At the r2SCAN+rVV10 level, L12 Ni₃Si(111) on top of rhombohedral YOF(0001) (remark: this method failed a lab check: work of separation) shows an ideal work of separation of 0.47 J/m^2.
At the DFT-r2SCAN level, La₃RuAl₃Ge₂ (P6̄2m, #189) shows an interband ε_2 at 0.5 eV of 20, an interband ε_2 at 0.75 eV of 16, an interband ε_2 at 1 eV of 16, an interband ε_2 at 1.25 eV of 16, an interband ε_2 at 1.5 eV of 19 and an interband ε_2 at 2 eV of 20.
According to r2SCAN+rVV10, Fm-3m NiSi2(111) on I4/mmm Bi2O2Te(101) has a smallest cross-interface atomic separation of 1.65 Å.
At the DFT-r2SCAN level, the V(La)–Al(La) complex in hexagonal lanthanum sesquioxide (remark: the host may rearrange around Al_La–v_La(0); Al_La–v_La can rearrange into a lower defect; the host may rearrange around v_La(0)) shows a binding energy for (Al(La)-V(La)) (q = 0) from Al(La) (q = 0) + V(La) (q = 0) (positive if bound) of 0.46 eV.
According to DFT-r2SCAN, the ScFe₄Si₂ (010) surface (Pnnm, #58) (terminated by a half layer of Sc over Fe) has a directionally averaged tensile surface stress of 0.4 N/m.
At the AM05 level, monoclinic digallium trisulfide (Cc, #9) shows an a-axis lattice constant of 11.292 Å, a unit cell dimension b of 6.466 Å, a unit-cell edge length c of 7.042 Å and a beta of 121.18 °. When it is measured, a = 11.117 Å (monoclinic ordered metal-deficient zinc blende, Cc setting, powder XRD, on the paper's own axes).
At the DFT-HSE06 level, Rb2AgYbCl6 (Fm-3m) shows a calculated smallest valence-to-conduction band separation at the same k-point of 2.55 eV.
At the DFT-r2SCAN level, WNi₃Rh₄ (Pmma, #51) shows a d_NN(Ni–Rh) of 2.54 Å and a d_NN(W–Rh) of 2.62 Å.
At the r2SCAN+rVV10 level, Cs₃Pb₂Cl₇ (I4/mmm, #139) shows a d_NN(Pb–Cl) of 2.81 Å and a d_NN(Cs–Cl) of 3.37 Å.
According to MEAM (force field), δ-Pd₂Al₃ (+2% uniaxial strain along [1-100], other dimensions held) has an E(ε) − E(0) of 2.879 meV per atom and a uniaxial stress σ (positive in tension) of 3.054 GPa.
At the r2SCAN+rVV10 level, YRu₃P₄ (P2₁/m, #11) (remark: the magnetic order is undecided) shows a highest magnetic moment on any atom of 0.15 μ_B, a μ_0M_s of 0.01 T and an absolute spin polarisation at the Fermi level of 19 %.
According to DFT-r2SCAN, MgZnRhO₄ (Imma, #74) has an antiferromagnetic-to-paramagnetic transition temperature of 48 K, a molecular-field ordering temperature of 67 K and a bandwidth of spin-wave excitations of 52 meV.
According to DFT-HSE06, KPaSe2S (P4/mmm) has a calculated E_gap of 1.60 eV.
At the DFT-r2SCAN level, Ag2Sc2US6 (C2/m) shows a S 3p PDOS per atom integrated over occupied states of 4.7 and a mean energy of the filled sulfur 3p states measured from the valence band edge of -3.12 eV.
At the HSEsol level, a neutral Pd(Ti) center in Sr₂TiPd₃As₄ (P4̄m2, #115) (40-atom cell) shows a mean density of states in a window of roughly ±0.4 eV centred on E_F of 0.299 states/eV per atom.
At the DFT-r2SCAN level, the (0001) surface of Ru14B9 (P63/mmc) shows a surface energy γ of 2.58 J/m^2.